Computed values

compound, symmetry, case, functional, mean atomic volume [Å3/atom], lab value
Hf, "Im-3m, no. 229", at a pressure of 2 GPa, BLYP, 22.3, Hf (P63/mmc) at ambient pressure: volume 22.35 Å³/atom (diffraction)
Mo3GeSi5, I4mm, -, r2SCAN, 13.6, -
VFe2B2, P-4m2, -, r2SCAN, 9.3, -
β-SiC, -, (001)-plane biaxial strain: -2.4%, PET-OMAD-S (machine-learned potential), 10.0, unstrained SiC (F-43m): volume 10.35 Å³/atom (diffraction)
titanium silicide (TiSi2), "I4/mmm, no. 139", -, rev-vdW-DF2, 14.2, TiSi2 (Fddd): volume 14.14 Å³/atom (diffraction)
iron cobalt boride (FeCoB), "Ima2, no. 46", -, r2SCAN, 8.8, -
intermetallic Sc3Re, "Fm-3m, no. 225", -, PBE, 19.6, -
Heusler LuNi2Sn, Fm-3m, -, PBEsol, 15.7, volume 15.97 Å³/atom (diffraction)
ordered KBr0.5Cl0.5, "P4/mmm, no. 123", -, PBE, 35.0, -
barium bismuth bromide (Ba3BiBr3), "Pm-3m, no. 221", -, r2SCAN+rVV10, 44.6, -
RuRh3, Pm-3m, -, r2SCAN, 13.7, -
GeS, "P-6m2, no. 187", -, PBEsol, 18.9, GeS (Pnma): volume 20.54 Å³/atom (diffraction)
chromium vanadium oxide (CrV3O6), "P1, no. 1", -, r2SCAN+U, 10.0, -
CsAgCl2, Cmcm, -, r2SCAN, 30.1, volume 29.84 Å³/atom (diffraction)
intermetallic NaBa7Pt, "I4mm, no. 107", -, r2SCAN, 57.6, -
copper chloride (CuCl2), "I-42d, no. 122", -, r2SCAN+rVV10, 22.9, CuCl2 (C2/m): volume 21.92 Å³/atom (diffraction)
GaBP2, "P3m1, no. 156", (0001)-plane biaxial strain: +1.2%, LDA, 15.8, -
iron silicide (FeSi), "Pnma, no. 62", -, r2SCAN, 12.0, -
CsHg5Cl11, C2/m, -, PBE, 34.9, -
L12 ScGa3, -, (111)-plane biaxial strain: -1.5%, PBEsol, 16.3, unstrained ScGa3 (Pm-3m): volume 17.17 Å³/atom (diffraction)
double perovskite Na2LiAlH6, -, -, r2SCAN, 9.7, -
intermetallic CaZn5, "P6/mmm, no. 191", -, PBEsol, 16.8, -
CuAu-ordered Ga0.5Al0.5N, -, (001)-plane biaxial strain: +0.5%, PBE+D3, 11.1, -
O3-NaRhO2, -, -, PBE, 11.3, volume 10.75 Å³/atom (diffraction)